Calculated properties

According to PBEsol, defect chalcopyrite ZnAl₂Se₄ has an α_V/3 (300 K) of 7.625 ×10⁻⁶ K⁻¹, a Grüneisen constant γ at 300 K of 0.608, a heat capacity C_p at 300 K of 160.37 J/(mol K) and a S_298.15 of 231.21 J/(mol K).

At the r2SCAN level, tetragonal intermetallic SrIrPtAl₂ in P4/nmm shows a ΔE_hull of 31 meV per atom, a cohesive energy (E_coh) of 5.31 eV/atom, a total DOS at the Fermi energy of 0.37 per eV per atom, a band value of the electronic specific heat coefficient of 4.35 mJ/(mol K²), a density of 9.08 g/cm3 and a formation energy with SOC of -0.930 eV/atom.

According to PBEsol+DMFT, monoclinic intermetallic FePtCo₂Mn₈ in Pm has an electronic specific heat coefficient of 112.49 mJ/(mol K²).

According to r2SCAN, rhombohedral intermetallic SrCoNi₂ in R3̄m has a ΔE_hull of 50 meV per atom, a cohesive energy (E_coh) of 3.95 eV/atom, a total DOS at the Fermi energy of 0.99 per eV per atom, a band value of the electronic specific heat coefficient of 9.28 mJ/(mol K²) and a density of 5.90 g/cm3.

At the r2SCAN level, orthorhombic hafnium iridium germanide (Hf₂Ir₅Ge) in Pbam shows a ΔE_hull of 0.0 meV per atom, a cohesive energy (E_coh) of 7.38 eV/atom, a total DOS at the Fermi energy of 0.32 per eV per atom, a band value of the electronic specific heat coefficient of 6.08 mJ/(mol K²), a density of 18.73 g/cm3 and a formation energy with SOC of -0.836 eV/atom.

According to PBEsol+DMFT, cubic intermetallic LaLuMn₂Al₆ in Fm3̄m has an electronic specific heat coefficient of 10.68 mJ/(mol K²).

According to PBEsol+DMFT, tetragonal intermetallic V₄CrMn in P4/mmm has an electronic specific heat coefficient of 16.314 mJ/(mol K²).

According to PBEsol+DMFT, 1T-NbS2 in P-3m1 has an electronic specific heat coefficient of 5.307 mJ/(mol K²). In the lab, NbS2 (phase not stated) shows a Sommerfeld coefficient of 10.71 mJ/(mol K²).

At the r2SCAN+U level, monoclinic BaMn(PO₄)₂ in C2/m shows a phonon entropy S_ph(50 K) of 17 J/(mol K), a phonon entropy S_ph(100 K) of 53 J/(mol K), a phonon entropy S_ph(200 K) of 132 J/(mol K), a phonon entropy S_ph(298 K) of 202 J/(mol K), a phonon entropy S_ph(600 K) of 362 J/(mol K) and a phonon entropy S_ph(1000 K) of 502 J/(mol K).

According to r2SCAN, orthorhombic intermetallic VW₅Mo₆ in Immm has a ΔE_hull of 0.0 meV per atom, a cohesive energy (E_coh) of 6.57 eV/atom, a total DOS at the Fermi energy of 0.44 per eV per atom, a band value of the electronic specific heat coefficient of 12.5 mJ/(mol K²), a density of 13.76 g/cm3 and a formation energy with SOC of -0.041 eV/atom.

According to r2SCAN+rVV10, non-crystalline Ge₃₃Se₂₇Te₄₀ (remark: a learned potential made the glass) has a vibrational entropy at 300 K of 5.32 k_B per atom and an energy of zero-point motion of 23.5 meV per atom.

At the r2SCAN level, CaAlSiH in P3m1 shows a heat capacity at 50 K and constant volume of 14.0 J/(mol K), a heat capacity at 100 K and constant volume of 36.8 J/(mol K), a heat capacity at 200 K and constant volume of 60.4 J/(mol K), a heat capacity at 298 K and constant volume of 72.4 J/(mol K), a heat capacity at 600 K and constant volume of 88.8 J/(mol K) and a heat capacity at 1000 K and constant volume of 95.2 J/(mol K).

At the PBEsol+DMFT level, cubic intermetallic Ni₃In in Pm3̄m shows an electronic specific heat coefficient of 26.892 mJ/(mol K²). Experimentally, Ni3In (P63/mmc) has a Sommerfeld coefficient of 51.6 mJ/(mol K²) (with the phonons' share taken from Ni₃Sn, at a low temperature, from the heat capacity, on a sintered polycrystal).

At the r2SCAN level, hexagonal intermetallic NaLaGa₄ in P6̄m2 shows a ΔE_hull of 5 meV per atom, a cohesive energy (E_coh) of 3.25 eV/atom, a total DOS at the Fermi energy of 0.04 per eV per atom, a band value of the electronic specific heat coefficient of 0.66 mJ/(mol K²) and a density of 5.76 g/cm3.

At the r2SCAN level, Ca2Pd2Zn in Immm shows a ΔE_hull of 0.0 meV per atom, a cohesive energy (E_coh) of 3.47 eV/atom, a total DOS at the Fermi energy of 0.40 per eV per atom, a band value of the electronic specific heat coefficient of 4.75 mJ/(mol K²) and a density of 5.61 g/cm3.

At the r2SCAN level, monoclinic Zr₄W₂C₃P₃ in C2/c shows a ΔE_hull of 95 meV per atom, a cohesive energy (E_coh) of 6.88 eV/atom, a total DOS at the Fermi energy of 0.27 per eV per atom, a band value of the electronic specific heat coefficient of 7.7 mJ/(mol K²), a density of 8.23 g/cm3 and a formation energy with SOC of -0.900 eV/atom.

At the r2SCAN level, rhombohedral TlBe₂(BO₃)F₂ in R32 shows a phonon entropy S_ph(50 K) of 31.5 J/(mol K), a phonon entropy S_ph(100 K) of 68.4 J/(mol K), a phonon entropy S_ph(200 K) of 127.8 J/(mol K), a phonon entropy S_ph(298 K) of 177.3 J/(mol K), a phonon entropy S_ph(600 K) of 294.3 J/(mol K) and a phonon entropy S_ph(1000 K) of 397.8 J/(mol K).

At the r2SCAN level, rhombohedral intermetallic Sc₄RhPdGa₂ in R3̄m shows a ΔE_hull of 38 meV per atom, a cohesive energy (E_coh) of 4.72 eV/atom, a total DOS at the Fermi energy of 0.54 per eV per atom, a band value of the electronic specific heat coefficient of 10.24 mJ/(mol K²) and a density of 6.08 g/cm3.

At the r2SCAN level, Ni3Pd2Pt3 in Pmmm shows a ΔE_hull of 59 meV per atom, a cohesive energy (E_coh) of 4.94 eV/atom, a total DOS at the Fermi energy of 1.20 per eV per atom, a band value of the electronic specific heat coefficient of 22.64 mJ/(mol K²), a density of 14.82 g/cm3 and a formation energy with SOC of -0.041 eV/atom.

At the r2SCAN level, Li2BeSiS4 in I-4 shows a heat capacity at 50 K and constant volume of 21.6 J/(mol K), a heat capacity at 100 K and constant volume of 64.8 J/(mol K), a heat capacity at 200 K and constant volume of 129.6 J/(mol K), a heat capacity at 298 K and constant volume of 160.0 J/(mol K), a heat capacity at 600 K and constant volume of 188.0 J/(mol K) and a heat capacity at 1000 K and constant volume of 195.2 J/(mol K).

At the r2SCAN+rVV10 level, hexagonal intermetallic SrIn₂Bi₂ in P6₃/mmc shows a ΔE_hull of 0.0 meV per atom, a cohesive energy (E_coh) of 2.94 eV/atom, a total DOS at the Fermi energy of 0.03 per eV per atom, a band value of the electronic specific heat coefficient of 0.30 mJ/(mol K²), a density of 6.87 g/cm3 and a formation energy with SOC of -0.461 eV/atom.

At the PBEsol+DMFT level, monoclinic intermetallic Co₄Pd in C2/m shows an electronic specific heat coefficient of 88.20 mJ/(mol K²).

At the r2SCAN level, monoclinic intermetallic Sc₆PtAl₃ in P2₁/m shows a ΔE_hull of 65 meV per atom, a cohesive energy (E_coh) of 4.62 eV/atom, a total DOS at the Fermi energy of 0.78 per eV per atom, a band value of the electronic specific heat coefficient of 18.3 mJ/(mol K²), a density of 4.53 g/cm3 and a formation energy with SOC of -0.550 eV/atom.

At the PBEsol level, tetragonal LiPN₂ in I4̄2d shows a minimum optical phonon frequency ω_min at the Γ point (imaginary modes negative) of 317.7 1/cm, an α_V/3 (300 K) of 6.864 ×10⁻⁶ K⁻¹, a Grüneisen constant γ at 300 K of 1.108, a heat capacity C_p at 300 K of 58.44 J/(mol K) and a S_298.15 of 39.992 J/(mol K).